r2SCAN-L gives Sc2Al3 (space group P4/m) a volume of 18 Å³ per atom.

r²SCAN gives rhombohedral Cr3AlZn2Se8 (space group R-3m, No. 166) a Neel temperature of 106 K, a mean field temperature of 182 K, a Curie Weiss temperature of 131 K, a magnon bandwidth of 51 meV and a fastest magnon speed of 4.0 km/s.

r2SCAN with HSE06 band edges gives the Ba vacancy in trigonal MgCa2BaSi2O8 (space group P-3, No. 147) (at the allowed chemical potentials that minimize its formation energy) (remark: further charges may be stable) a formation energy with Fermi level in mid gap of 0.16 eV.

r2SCAN+rVV10 predicts that Sr3Ag2As4 (space group C2/m) has a reflectance (450 nm) of 42 %, a reflectance (550 nm) of 41 %, a reflectance (633 nm) of 38 % and a reflectance (650 nm) of 37 %.

r²SCAN predicts that tetragonal Ga4La3Cl (space group I4/mcm, No. 140) has a colour CIELAB (L*) of 77, a colour CIELAB (a*) of 0.00, a colour CIELAB (b*) of 0.00 and a colour CIELAB (C*) of 0.00.

r²SCAN predicts that the orthorhombic IrBa2O5 (101) surface (space group Pnma, No. 62) (terminated by 2 O over Ba) has a surface energy of 0.6 J/m².

r²SCAN predicts that orthorhombic BaZn2B2O6 (space group P212121, No. 19) has a powder d of 0.25 pm/V, a largest d with pump and harmonic polarised alike of 0.34 pm/V and a Miller ratio of 0.028 pm/V.

r2SCANh gives trigonal SnGa5La3O14 (space group P321, No. 150) (-3% (0001) biaxial strain) a computed band gap of 5.1 eV. When unstrained SnGa5La3O14 (P321) is measured, the band gap is 4.6 eV (UV-vis absorption edge).

HSE06 with spin–orbit coupling predicts that holes in Li2CdSiO4 (space group Pmn21) has a highest power factor over relaxation time (300 K) of 24 ×10¹⁰ W/(m K² s), a highest power factor over relaxation time (600 K) of 39 ×10¹⁰ W/(m K² s) and a highest power factor over relaxation time (900 K) of 40 ×10¹⁰ W/(m K² s).

r2SCAN with HSE06 band edges gives F incorporated on the O sublattice in orthorhombic MoO3 (molybdenum(VI) oxide) (space group Pna21, No. 33) (4a site at x = 0.2, y = 0.29, z = 0.46, growth conditions giving the lowest defect formation energy) (remark: further charges may be stable) a formation energy with Fermi level at valence band top (charge +1) of -2.44 eV.

r²SCAN gives Fe3RhAs4 (space group Pm) (remark: metallic, and in good metals electrons carry most of the heat) a bulk over shear modulus of 1.31, a longitudinal sound speed of 4.83 km/s, a transverse sound speed of 2.97 km/s, a mean sound speed of 3.28 km/s, a Debye temperature of 398 K and a minimum lattice thermal conductivity of 1.0 W/(m K).

r²SCAN gives orthorhombic LiNa3P2O7 (space group C2221, No. 20) (temperature: 300 K) a cubic forces at classical thermal displacements percent of harmonic of 15 and a four phonon percent of heat carrying phonons scattering of 30.

PBEsol gives rhombohedral PtW4 (space group R-3m, No. 166) a lowest optical phonon at the zone centre (negative if imaginary) of 82.50 cm⁻¹, a resistivity from phonons at 300 K (in the basal plane) of 55.93 μΩ cm, a resistivity from phonons at 300 K (along c) of 31.77 μΩ cm, an electron-phonon coupling constant λ of 0.854 and an electrons' mean free path at 300 K of 2.426 nm.

r²SCAN gives trigonal Fe2Si3 (space group P-3m1, No. 164) a states at the Fermi level of 0.62 per eV per atom.

r²SCAN predicts that hexagonal Sn2Ni6P (space group P-62m, No. 189) has a colour CIELAB (L*) of 81, a colour CIELAB (a*) of -2, a colour CIELAB (b*) of 7 and a colour CIELAB (C*) of 7.

r²SCAN gives the monoclinic Zn4Ca5 (001) surface (space group C2/m, No. 12) (terminated by Ca over CaZn and, on the other side, terminated by CaZn over CaZn, CaZn and CaZn) a mean surface energy of 0.63 J/m² and a mean tensile surface stress averaged over directions of 0.9 N/m.

r2SCAN+rVV10 with HSE06 band edges predicts that Mg on Na's site in Na3NdSc2Te6 (space group C2/m) (site 2a at 0 0 0, in the growth that favours it most) has a formation energy with Fermi level at valence band top (charge +1) of -0.87 eV and a formation energy with Fermi level at valence band top (charge 0) of 0.62 eV.

r²SCAN predicts that tetragonal AlZn2Ca5 (space group I4/mcm, No. 140) has a site moments (Al) of 0.11 μB.

r²SCAN gives trigonal Al12Au7Ca2 (space group P-3, No. 147) a states at Fermi level with spin-orbit coupling of 0.32 per eV per atom.

r²SCAN gives the (001) surface of BaSr3Cu2O6 (space group Pmm2) a surface energy of 0.5 J/m².

HSE06 predicts that triclinic C28H18N4O4S4 (space group P-1, No. 2) has a computed least direct gap of 2.06 eV and a computed band gap with spin-orbit coupling of 1.89 eV.

r2SCAN with HSE06 band edges gives B incorporated on the In sublattice in cubic InAuZr (space group F-43m, No. 216) (at the allowed chemical potentials that minimize its formation energy) a formation energy with Fermi level in mid gap of 3.92 eV.

HSE06 predicts that F incorporated on the S sublattice in tetragonal In2CuAgS4 (space group I-42m, No. 121) has a transition level above valence band (+1/0) of 1.07 eV and a transition level below conduction band (+1/0) of 0.01 eV.

r2SCAN+rVV10 shifted to the HSE06 gap predicts that tetragonal GaInMgSe4 (space group I-4, No. 82) has a computed onset above band gap of 0.02 eV, an onset of direct absorption at 10 per μm of 3.37 eV, a direct absorption at 589 nm of 0.00 per μm and an efficiency of an ideal solar cell 0.5 μm thick by direct absorption of 11.5 %.